Computed values

According to r2SCAN with HSE06 band edges, a Hg_S center in ordered Mg0.5Hg0.5S [P3m1, no. 156] (Wyck. 1a, frac. coords. 0 0 0.63, most defect-favoring growth limit) has a formation energy (charge +2, Fermi level at VBM) of -1.07 eV, a formation energy (charge +1, Fermi level at VBM) of 0.51 eV, a formation energy (charge 0, Fermi level at VBM) of 1.63 eV, a formation energy (charge -1, Fermi level at VBM) of 3.81 eV and a formation energy (charge -2, Fermi level at VBM) of 6.06 eV. At the r2SCAN + spin-orbit coupling level, intermetallic Cr3Rh4Ga [I4/mmm, no. 139] shows a μ_orb of Rh (spins ∥ c) of 0.007 Bohr magnetons and a μ_orb of Rh (spins ∥ a) of 0.007 Bohr magnetons. At the r2SCAN+U level, ZnCrTi(PO4)3 [R3c, no. 161] shows a me* in the ab plane of 36 m0 and an effective electron mass in the c direction of 23 m0. At the r2SCAN+U level, barium tungsten oxide (BaW4O12) [Im-3m, no. 229] (remark: One compound that might be among its lowest competing phases, W8O21 (from the Materials Project, space group Pbam, with 116 atoms in its primitive cell), went uncalculated, so the energy above the hull may be too low) shows an E_above_hull of 67 meV per atom. At the r2SCAN+rVV10 level, ZrMoSe2Te2 [P2/m, no. 10] shows a mass density of 6.459 g/cm³, a nearest-neighbor distance averaged over all atoms of 2.681 Å, a unit-cell parameter a of 6.395 Å, a lattice parameter b of 3.677 Å, a cell length c of 6.574 Å and a lattice angle β of the conventional cell of 93.30 degrees. At the DFT-HSE06 level, Al4GeSb2Te [I-42m, no. 121] shows a mass density of 4.076 g/cm³, a nearest-neighbor distance averaged over all atoms of 2.552 Å, a unit-cell parameter a of 6.080 Å, a cell length c of 12.16 Å and an average distance from Al to its 4 nearest neighbors of 2.637 Å. According to r2SCAN+rVV10 with HSE06 band edges, SnS on SnSe (remark: this method failed a lab check: barrier for holes) has a VBO (bottom layer − the top layer) of 0.420 eV. According to r2SCAN+D3(BJ), a sheet of LiCN4H2O [P-1, no. 2] (1 monolayer) has a formation energy of -0.42 eV per atom.